Simulation summary

r2SCAN+rVV10 run on K2HgNpS4 in P2/m, no. 10 finished: energy above the hull (EAH) = 55 meV atom⁻¹, E_coh = 3.81 eV atom⁻¹, crystallographic density Dx = 5.22 g/cc, formation energy E_f calculated with spin–orbit coupling (SOC) = -1.327 eV atom⁻¹
r2SCAN with HSE06 band edges run on SrCaZnP2 in Cmc21, no. 36, point defect O_P, 4a site, fractional coordinates 0, 0.42, 0.8, growth limit where the defect forms most readily (remark: further charges may be stable) finished: defect formation enthalpy with the Fermi energy at midgap = 1.74 eV
r²SCAN run on NdNiO2 in P4/mmm finished: average volume per atom = 12.6 Å³/atom; vs observed: volume 12.61 Å³/atom (diffraction)
r²SCAN run on TaNi9Ge2 in P4/mmm, no. 123 finished: unscreened Drude plasma frequency ħω_p = 2.22 eV, lowest principal unscreened plasma frequency = 1.25 eV, ħω of the lowest plasmon = 17.73 eV, −ε′/ε″ (633 nm) = 0.29, solar absorptance of an opaque sample = 37 %, visible light transmittance of a 10 nm film = 19 %
r²SCAN run on (001)-oriented YB2C2 surface in P4/mbm, no. 127, top layer B2C2, then Y finished: work function φ = 5.61 eV
r2SCAN+D3(BJ) run on PtN2O2 in R-3m, at 2 GPa finished: minimum optical phonon frequency ω_min at the Γ point (imaginary modes negative) = 77.20 cm⁻¹
r²SCAN run on Ga2Si2O7 in C2/m, no. 12 finished: gallium 4s occupation number per atom = 0.5, occupied Ga 4s band center relative to the valence band maximum = -5.98 eV, gallium 4p occupation number per atom = 0.7, occupied Ga 4p band center relative to the valence band maximum = -3.78 eV, silicon 3p occupation number per atom = 0.9, occupied Si 3p band center relative to the valence band maximum = -4.33 eV
r²SCAN run on Fe3Co4Rh in P4/mmm finished: average Fe Bader charge = 0.32 e, average Co Bader charge = -0.08 e, average Rh Bader charge = -0.64 e
r2SCAN+rVV10 with HSE06 band edges run on orthorhombic YFeO3 (001)/cubic AgCl (110) finished: valence band step from AgCl to YFeO3 = -0.39 eV, conduction band step from AgCl to YFeO3 = 0.89 eV
r²SCAN run on Ni5AlP2 in Immm, no. 71 finished: unscreened plasma frequency = 4.59 eV, rms Fermi velocity ⟨v_F²⟩^(1/2) = 4.05 ×10⁵ m/s, resistivity–mean free path product (ρλ) = 10.4 ×10⁻¹⁶ Ω m², ωp,min = 3.75 eV, largest principal plasma frequency = 5.38 eV, figure of merit ρλ along the optimal transport axis = 8.03 ×10⁻¹⁶ Ω m²
r2SCAN+rVV10 run on CaAl2Si2-type BaCd2As2 in P-3m1, no. 164 finished: per-axis rms displacement of Ba atoms from equilibrium at 298 K = 0.098 Å, per-axis rms displacement of Cd atoms from equilibrium at 298 K = 0.110 Å, per-axis rms displacement of As atoms from equilibrium at 298 K = 0.095 Å
HSE06 with spin–orbit coupling run on Cu2HgSiSe2S2 in Fmm2, electrons finished: peak relaxation-time-normalized power factor at 300 K = 3.3 ×10¹⁰ W/(m K² s), peak relaxation-time-normalized power factor at 600 K = 13 ×10¹⁰ W/(m K² s), peak relaxation-time-normalized power factor at 900 K = 26 ×10¹⁰ W/(m K² s)